Ca2SeBr2 (space group P-3m1, No. 164) by r²SCAN+rVV10 -> formation energy -2.31 eV per atom
Li2HgGeO4 (space group I-42m, No. 121) by r²SCAN -> formation energy -1.68 eV per atom
B2 TiCo by HSE06 -> formation energy -0.46 eV per atom [expt.: formation enthalpy -82.6 kJ/mol (298 K, direct synthesis calorimetry)]
TiNiPd3 (space group C2/m, No. 12) by r²SCAN -> formation energy -0.43 eV per atom
CaYGa6 (space group Pmm2, No. 25) by r²SCAN -> formation energy -0.44 eV per atom
GaPS2TeSe (space group P1, No. 1) by LDA -> formation energy -0.29 eV per atom
CaSc2O4 (space group Pnma, No. 62) by r²SCAN -> formation energy -3.69 eV per atom
Cr3N (space group C2221, No. 20) by r²SCAN -> formation energy -0.27 eV per atom
Rb2HgP (space group R-3m, No. 166) by r²SCAN+rVV10 -> formation energy -0.38 eV per atom
RbCuScSe3 (space group Cmcm, No. 63) by r²SCAN+rVV10 -> formation energy -1.30 eV per atom
C40 VSi2 (space group P6422) by LAK -> formation energy -0.36 eV per atom [expt.: formation enthalpy -125.52 kJ/mol, or -0.43364 eV/atom (298 K)]
Bi3TaO8 (space group Pc, No. 7) by r²SCAN+rVV10 -> formation energy -1.81 eV per atom